Computed values

r²SCAN with HSE06 band edges gives aluminum on the magnesium site in Cu$_2$MgTiS$_4$ (space group I$\bar{4}$2m) (optimal growth conditions for forming the defect) (remark: further charges may be stable) a formation energy with the Fermi level at midgap of 0.48 eV.

r²SCAN predicts that B2 YAg has a C$_{11}$ of 106 GPa, a C$_{12}$ of 55.7 GPa and a C$_{44}$ of 34.5 GPa. As measured, it has a C11 of 102.4 GPa (300 K, experiment quoted from Morris et al. 2004), a C12 of 54 GPa (300 K, experiment quoted from Morris et al. 2004) and a C44 of 37.2 GPa (300 K, experiment quoted from Morris et al. 2004).